DFT results

r2SCAN gives Co2ErGe2 (space group I4/mmm) a net magnetic moment of 0.52 μB/atom. As measured, it has a saturation moment per atom of 1.6 μB (in a saturating field, in the basal plane, 1.85 K, SQUID magnetisation isotherm).
r2SCAN gives BaIrMnP2 (space group I-4m2) a log moment slope with log volume of 1.16 and a hydrostatic bulk modulus of 72.0 GPa.
r2SCAN predicts that the (011) facet of O4SbSc (space group P21212) has a surface ionization energy of 7.08 eV.
r2SCAN predicts that Ge4Ir3Pd (space group Pm) has a permittivity at 633 nm (ε1) of 9.5 and a permittivity at 633 nm (ε2) of 16.
HSE06 gives a random alloy of CuAl0.75In0.25S2 (space group I-42d) a calculated band gap with spin-orbit coupling of 2.40 eV and a calculated gap bowing of 1.36 eV.
r2SCAN gives C3Cr2Si3V4 (space group C2/c) a volume of 11.0 Å³/atom.
HSE06 gives a fluorine-on-oxygen substitution in celsian-type Al2BaGe2O8 (8f (0.05, 0.12, 0.99)) a transition level above valence band (+1/-1) of 4.11 eV and a transition level below conduction band (+1/-1) of 1.82 eV.
r2SCAN gives the (01-11) facet of indium(I) sulfide (space group P-3m1) a surface energy of 0.22 J/m2.
r²SCAN+rVV10 gives La3CSe2 (space group C2/c) a band centre from the Fermi level (filled shells, Se 4p) of -4.08 eV.
r2SCAN gives γ-trititanium pentoxide (space group C2/c) a net magnetic moment of 0.25 μB/atom.
r2SCAN predicts that the tungsten–yttrium complex (W_{Hf}–Y_{Hf}) in monoclinic hafnium oxide (space group P21/c) has a binding energy (positive if they attract) (W_Hf(+2) + Y_Hf(-1) → W_Hf–Y_Hf(+1)) of 0.58 eV, a binding energy (positive if they attract) (W_Hf(+1) + Y_Hf(-1) → W_Hf–Y_Hf(0)) of 0.33 eV, a binding energy (positive if they attract) (W_Hf(0) + Y_Hf(-1) → W_Hf–Y_Hf(-1)) of 0.10 eV and a binding energy (positive if they attract) (W_Hf(-1) + Y_Hf(-1) → W_Hf–Y_Hf(-2)) of -0.14 eV.
r2SCAN predicts that Cr3InMn2Se8 (space group R-3m) has a density of 5.32 g/cm³, an energy above competing phases of 20 meV/atom and a cohesive energy of 3.67 eV/atom.
r²SCAN+D3(BJ) predicts that TiAs2O6F2 (space group P-3m1) (remark: doubtful) has a hole mass (harmonic mean over directions) of 2.065 m_e.
r2SCAN predicts that a NiGa contact on GaSb(001) has an interface energy of 0.80 J/m².
r2SCAN gives GaPtTi2 (space group P4/mmm) a sizes of spin moments (with spin-orbit coupling, Ti) of 0.55 μB.
r²SCAN+rVV10 gives amorphous Al59Ti29Hf12 oxide (remark: a learned potential made the glass) a density of 4.36 g/cm³.